Compound  Symmetry  System  Theory  Remark  Result  observed
largely disordered Ba electrode on a-HfSiO4, interfacial oxygen 7 nm⁻²  -  -  r²SCAN with HSE06 band edges  a learned potential made the glass; doubtful  p-type SBH 5.184 eV  -
CeIrGe3  I4mm  -  r2SCAN  -  electronic density of states at the Fermi level N(EF) 0.28 per eV per atom  -
Tb2Mg3Ni2 intermetallic  Cmmm  -  r2SCAN  -  Im ε_inter at ħω = 3 eV 9.8; Im ε_inter at ħω = 5 eV 3.2  -
Hf2Pd3Ag  P4mm  -  PBEsol  -  C33 276.6 GPa; C44 71.91 GPa; direction-averaged Drude plasma frequency 4.163 eV; Drude ħω_p (ab-plane component) 4.470 eV; ωp ∥ c 3.470 eV; ρ0λ averaged over transport directions 17.51 10⁻¹⁶ Ω m²  -
MgSb2Se4  C2/m  -  r²SCAN+rVV10  -  volume per atom 26.7 A^3/atom  -
IrSn2 intermetallic  Fm-3m  -  rSCAN  -  volume per atom 21.5 A^3/atom  volume 21.22 Å³/atom (diffraction)
Ca2Ga2O5  Ima2  (010) surface, ending in half a plane of O over O  r2SCAN  -  E_surf 1.36 J/m^2  -
MgWRu2 intermetallic  Fm-3m  -  r2SCAN  -  electronic density of states at the Fermi level N(EF) 0.10 per eV per atom  -
Ba2Ir3AuSn4 intermetallic  P-4m2  -  r2SCAN  -  Fermi-level density of states g(EF) in the presence of SOC 0.69 per eV per atom  -
CoIO6Rb  P312  -  MACE-MPA-0 (machine-learned potential)  -  bulk modulus B0 40 GPa  -
GeLiO5Ta  P2_1/c  -  HSE06  -  calculated band-gap energy 5.56 eV  -
La2Cu3ZnAl4 intermetallic  P-4m2  neutral Al vacancy (site 2 of 3), 30-atom simulation cell, with respect to the elemental phases  HSE06  doubtful: it includes the strain energy of another functional's geometry  formation enthalpy 2.18 eV  -
AgAlP2S6  Fdd2  As-on-S substitution, 16b (0.01 0.28 0.84), allowed μi giving the lowest defect E_form  r²SCAN with HSE06 band edges  -  formation energy in the +1 charge state with the Fermi level at the valence band maximum 0.73 eV; formation energy in the 0 charge state with the Fermi level at the valence band maximum 1.39 eV; formation energy in the -1 charge state with the Fermi level at the valence band maximum 2.95 eV  -
AgAs2F12  P-1  -  r²SCAN+rVV10  -  vib. free energy (50 K) 62 meV per atom; vib. free energy (100 K) 59 meV per atom; vib. free energy (200 K) 47 meV per atom; vib. free energy (298 K) 26 meV per atom; vib. free energy (600 K) -73 meV per atom; vib. free energy (1000 K) -260 meV per atom  -
cobalt gallium chromium oxide (CoGaCrO4)  P4_122  -  r²SCAN+U and HSE06  signs depend on the cell's orientation  piezoelectric modulus e14 0.00 C/m2  -
barium yttrium manganese oxide (BaYMn2O5)  P4/mmm  -  r²SCAN+U  has imaginary modes  most negative vibrational frequency of the lattice -160 1/cm  -